DFT results

MgZrRhCu (F-43m) by DFT (r2SCAN) => imaginary part of the interband dielectric function at 3 eV 21, imaginary part of the interband dielectric function at 5 eV 9.0
RuSn2 (I4/mcm), Fe substituting for Sn, 1 in 16 by r2SCAN+rVV10 => mean density of states in a window of roughly ±0.4 eV centred on E_F 0.605 states/eV per atom, spin polarization near the Fermi level -1.09 %, total magnetization of the cell 3.636 μ_B, largest local magnetic moment (spin contribution) 3.378 μ_B
InIr2O6 (P21/m), interstitial Co by DFT (r2SCAN) => volume change on inserting one Co atom 13.0 Å³, ΔM_tot of the cell on adding one Co atom 1 μ_B
tetragonal AgCu2MnS4 (I-42m, #121) by r2SCAN+SOC => silver orbital moment m_orb for S ∥ c 0.017 μ_B, copper orbital moment m_orb for S ∥ c 0.032 μ_B, sulfur orbital moment m_orb for S ∥ c -0.002 μ_B, μ_orb of Cu (spins ∥ a) 0.026 μ_B
Li4UO5 (I4/m), U vacancy by r2SCAN with HSE06 band edges => (+/0) level relative to the valence band maximum 1.57 eV, (+/0) level's depth below the conduction band minimum 2.46 eV, (0/−) level relative to the valence band maximum 1.89 eV, (0/−) level's depth below the conduction band minimum 2.14 eV
monoclinic CaLaNb2O3N3 (021) (Pm, #6) by DFT (r2SCAN) => γ_surf 1.4 J/m2
orthorhombic YFeGe3 (Cmcm, #63) by DFT (r2SCAN) => mean Bader basin volume V_Bader of Y 15.5 Å³, mean Bader basin volume V_Bader of Fe 12.3 Å³, mean Bader basin volume V_Bader of Ge 20.5 Å³
tetragonal NiRuP (P4/nmm, #129) by DFT (r2SCAN) => abs(C_Q) for Ru 28.5 MHz, highest Ru NQR frequency 8.23 MHz
rhombohedral SrBiMnFeO6 (R3, #146) by r2SCAN+U => mean onsite force constant of the strontium atoms 121 N/m, mean onsite force constant of the bismuth atoms 155 N/m, mean onsite force constant of the manganese atoms 417 N/m, mean onsite force constant of the iron atoms 232 N/m, mean onsite force constant of the oxygen atoms 164 N/m
trigonal LaMg2PN4 (P3121, #152) by r2SCAN+U ΔSCF, scaled to measurement => estimated E_abs (Ce³⁺, lowest 4f→5d) 2.45 eV
L12 TiCo3, -1.5% biaxial strain in the (001) plane by DFT (r2SCAN) (remark: doubtful; without LO-TO splitting) => ω_max(Γ) 311 cm-1
tetragonal Y5Ag4Zn (P4/mmm, #123) by DFT (r2SCAN) => minimum Y–Zn interatomic distance 3.10 Å, minimum Y–Ag interatomic distance 3.13 Å
I4/mcm W5Si3(100) on Pm-3m ZrRu(110) by r2SCAN+rVV10 => ideal work of separation 3.12 J/m2, minimum interfacial distance 2.45 Å, contact potential difference 0.00 eV
monoclinic RbBaCrS4 (P21/m, #11) by r2SCAN+rVV10 => resistivity–mean free path product along the worst axis 281 ×10⁻¹⁶ Ω m², spin polarization of the current 100 %
monoclinic C4H2CoN2O5S (P21, #4) by r2SCAN+rVV10 => MFA critical temperature T_c 35 K, Weiss temperature -31 K, magnon bandwidth 2.9 meV, largest spin-wave velocity 0.74 km/s, spin-wave velocity along the slowest direction 0.33 km/s
tetragonal Ga5NAs4 (I-4, #82) by HISS => second-order elastic constant C13 68.10 GPa, second-order elastic constant C33 152.9 GPa, second-order elastic constant C44 77.91 GPa, ν_H 0.237, H_V (empirical estimate) 9.230 GPa, longitudinal wave velocity of the polycrystalline aggregate 5.616 km/s
monoclinic Na2Sn(C2O4)2 (C2/c, #15) by DFT (r2SCAN) => electron polaron coupling constant α 10.8, mean LO phonon frequency ω_LO 37 meV
rhombohedral RbK2Rh3F12 (R-3m, #166) by hybrid DFT (HSE06) => calculated minimum direct energy gap 3.34 eV, calculated band gap with SOC 3.17 eV, calculated smallest same-k valence-to-conduction gap with SOC 3.18 eV
orthorhombic Er2SeS2 (Immm, #71) by HSE06+D3 => crystallographic density D_x 6.24 g/cc, E_hull (compound itself excluded from the hull) 60 meV atom⁻¹
ReSTe (F-43m), +3% uniaxial strain along [110] by DFT (r2SCAN) => mean atomic volume 22 Å3/atom; vs measured: unstrained ReSTe (F-43m): volume 21.19 Å³/atom (diffraction)
hexagonal W2N (P63/mmc, #194) by DFT (r2SCAN) => superconducting critical temperature T_c at μ* = 0.10 4.8 K, superconducting critical temperature T_c at μ* = 0.16 2.1 K
KCsLiVTe4 (I-4) by PET-MAD-S 1.6+D3(BJ) (machine-learned potential) => lowest q = 0 optical phonon frequency ν_opt (minus sign if imaginary) 32.28 cm-1
hexagonal Sc2O2S (P63/mmc, #194), electrons as charge carriers by r2SCAN+SOC => S at carrier concentration 1e+18 cm⁻³ and T = 300 K -530 μV/K, S at carrier concentration 1e+19 cm⁻³ and T = 300 K -333 μV/K, S at carrier concentration 1e+20 cm⁻³ and T = 300 K -152 μV/K, S at carrier concentration 1e+21 cm⁻³ and T = 300 K -40 μV/K
tetragonal In4P2AsSb (P-4m2, #115) by DFT (PBEsol) => isotropic shear modulus μ (Hill approximation) 25.93 GPa, modulus of elasticity (Hill average) 67.48 GPa, second-order elastic constant C11 95.62 GPa, second-order elastic constant C12 29.60 GPa, second-order elastic constant C13 44.59 GPa, second-order elastic constant C33 79.56 GPa
orthorhombic SrAuScSe3 (Cmcm, #63) by DFT (r2SCAN) => mean atoms-in-molecules (AIM) charge on Sr 1.53 e, mean atoms-in-molecules (AIM) charge on Au -0.24 e, mean atoms-in-molecules (AIM) charge on Sc 1.82 e, mean atoms-in-molecules (AIM) charge on Se -1.04 e
monoclinic CaCuCrSe3 (P21/m, #11) by DFT (r2SCAN) => Neel temperature 92 K, MFA critical temperature T_c 215 K, Weiss temperature 191 K, magnon bandwidth 58 meV, largest spin-wave velocity 4.1 km/s, spin-wave velocity along the slowest direction 0.84 km/s
triclinic Rb2Li2SiO4 (P-1, #2) by DFT (r2SCAN) => F_vib including zero-point energy at 50 K 70 meV atom⁻¹, F_vib including zero-point energy at 100 K 67 meV atom⁻¹, F_vib including zero-point energy at 200 K 55 meV atom⁻¹, F_vib including zero-point energy at 298 K 36 meV atom⁻¹, F_vib including zero-point energy at 600 K -58 meV atom⁻¹, F_vib including zero-point energy at 1000 K -237 meV atom⁻¹
trigonal NbWSSe3 (P3m1, #156), at 2 GPa by r2SCAN+rVV10 => mean atomic volume 20 Å3/atom
tetragonal Y2Hf2O5Se2 (I4/mmm, #139), niobium at the hafnium position by r2SCAN with HSE06 band edges (remark: further charges may be stable) => (0/−) level relative to the valence band maximum 2.47 eV
tetragonal Mg2NbZn3 (P4/mmm, #123) by DFT (PBEsol) => out-of-plane (c-axis) ρλ product 15.33 10⁻¹⁶ Ω m²
triclinic Sr3ZnCoO6 (P-1, #2) by hybrid DFT (HSE06) => calculated bandgap energy 2.9 eV
ScCrV2O6 (P1) by r2SCAN+U => E above hull 34 meV atom⁻¹, crystallographic density D_x 4.69 g/cc